{"formula": "PdWO4", "sg": "Cmmm", "case": "sheet, 2 layers", "xc": "rev-vdW-DF2", "cleavage energy [J/m2]": 0.3}
{"formula": "cubic perovskite CaSnO3", "sg": "Pm-3m", "xc": "DFT-r2SCAN", "volume [Å³/atom]": 13, "experiment": "volume 10.97 Å³/atom (diffraction)"}
{"formula": "BaReN2", "sg": "I-42d, No. 122", "xc": "DFT-r2SCAN", "density [g/cm³]": 8.69, "cohesive energy [eV/atom]": 5.24, "states at Fermi level [per eV per atom]": 0.43}
{"formula": "kieserite-type MgSeO4·H2O", "sg": "C2/c", "xc": "DFT-r2SCAN", "remark": "with a line 86% as strong at 849 cm⁻¹", "strongest Raman line between 700 and 1400 cm⁻¹ [cm⁻¹]": 901}
{"formula": "Na2NiFe2O5", "sg": "R3m, No. 160", "xc": "r2SCAN+U", "remark": "the magnetic order is undecided", "largest atomic moment [μB]": 4.02, "magnetisation [T]": 0.22, "lead of parallel spins over the best other order [meV per magnetic atom]": -26}
{"formula": "ordered In0.25Al0.75As", "sg": "P-43m, No. 215", "xc": "DFT-PBEsol", "Poisson's ratio (Hill average)": 0.278, "Vickers hardness (empirical estimate) [GPa]": 5.361, "longitudinal speed of sound in a polycrystal [km/s]": 5.199, "transverse speed of sound in a polycrystal [km/s]": 2.885, "elastic Debye temperature [K]": 331.2}
{"formula": "NaMgCl3", "sg": "R-3, No. 148", "xc": "PBEsol, of the electrons alone", "refractive index": 1.658, "birefringence": 0.017, "experiment": "NaMgCl3 (phase not stated): refractive index 1.604 (at 589 nm, middle principal value)"}
{"formula": "InTe (indium monotelluride)", "case": "sheet, two monolayers in the same orientation, tellurium above tellurium", "xc": "PET-MAD-S 1.6+D3(BJ) (machine-learned potential)", "binding energy of the two layers [J/m²]": 0.161}
{"formula": "VCl4 (vanadium tetrachloride)", "sg": "P2/m, No. 10", "xc": "r2SCAN+U+rVV10", "remark": "the magnetic order is undecided", "largest atomic moment [μB]": 1.02, "magnetisation [T]": 0.10, "lead of parallel spins over the best other order [meV per magnetic atom]": 0.0}
{"formula": "Heusler ScPt2Sn", "xc": "DFT-r2SCAN", "volume [Å³/atom]": 18, "experiment": "volume 17.28 Å³/atom (diffraction)"}
{"formula": "InGaZnO4", "sg": "R3m", "case": "(11-20) surface, 4.9 Å film", "xc": "DFT-r2SCAN", "mean distance to the nearest neighbour [Å]": 1.931, "distance between the film's outermost nuclei [Å]": 3.523, "shortest distance between two atoms [Å]": 1.835}
{"formula": "Sc2S3-type lutetium(III) selenide", "xc": "r2SCAN+rVV10", "density [g/cm³]": 7.35, "energy above competing phases [meV/atom]": -129, "cohesive energy [eV/atom]": 5.55}
{"formula": "Ti2PtSb3", "sg": "P-4m2, No. 115", "xc": "a learned potential, on a structure that the potential relaxed and DFT didn't", "volume by a learned potential, on a structure that it relaxed and DFT didn't [Å³ per atom]": 19.92, "formation energy by a learned potential, on a structure that it relaxed and DFT didn't [eV per atom]": -0.476, "energy above rivals by a learned potential, on a structure that it relaxed and DFT didn't [meV per atom]": 143}
{"formula": "Ti2AlB", "sg": "P63/mmc", "xc": "DFT-PBEsol", "computed band gap [eV]": 0.0}
{"formula": "LaRu3Si2", "sg": "P6/mmm, No. 191", "case": "12 GPa", "xc": "DFT-PBEsol", "remark": "without LO-TO splitting", "highest zone-center phonon [cm-1]": 484}
{"formula": "CrSeI", "sg": "P42/mmc", "xc": "DFT-r2SCAN", "magnetic moment [μB/atom]": 1.0}
{"formula": "CeB2", "sg": "P6/mmm, No. 191", "case": "(20-21) surface", "xc": "DFT-PBE", "surface energy [J/m2]": 1.8}
{"formula": "NiI (nickel monoiodide)", "sg": "Fm-3m, No. 225", "xc": "DFT-PBEsol", "mean distance to the nearest neighbour [Å]": 2.669, "lattice constant a [Å]": 5.338, "mean distance from the I site to its 6 nearest neighbours [Å]": 2.669}
{"formula": "Tl2O (thallium(I) oxide)", "sg": "R-3m, No. 166", "case": "sheet, number of layers: 1", "xc": "SevenNet-l3i5+D3(BJ) (machine-learned potential)", "cleavage energy [J/m2]": 0.4}
{"formula": "RbKFeCl5", "sg": "Pmmm, No. 47", "xc": "r2SCAN+U", "density [g/cm³]": 2.48, "energy above competing phases [meV/atom]": 18}
{"formula": "Pd2AuCuSn", "sg": "P3m1, No. 156", "xc": "PET-MAD-S 1.6 (machine-learned potential)", "bulk modulus [GPa]": 119}
{"formula": "Bi2WO6 (bismuth tungstate)", "sg": "Cmce, No. 64", "xc": "HSE06@PBE", "computed smallest direct gap [eV]": 2.076}
{"formula": "Rb2W4O13", "sg": "P2_1/c, No. 14", "xc": "a symmetry test for piezoelectricity", "size of the longitudinal piezoelectric coefficient d along c [pC/N]": 0.0, "largest coupling of a longitudinal thickness vibration [%]": 0.0, "largest longitudinal piezoelectric strain coefficient [pC/N]": 0.0, "largest longitudinal piezoelectric stress coefficient [C/m²]": 0.00, "largest transverse coefficient e31,f of a clamped film [C/m²]": 0.00, "largest longitudinal piezoelectric voltage coefficient [mV m/N]": 0}
{"formula": "zinc-blende Si0.5Ge0.5", "case": "0.5 GPa", "xc": "DFT (LDA)", "hole mass (harmonic mean over directions) [m_e]": 0.165}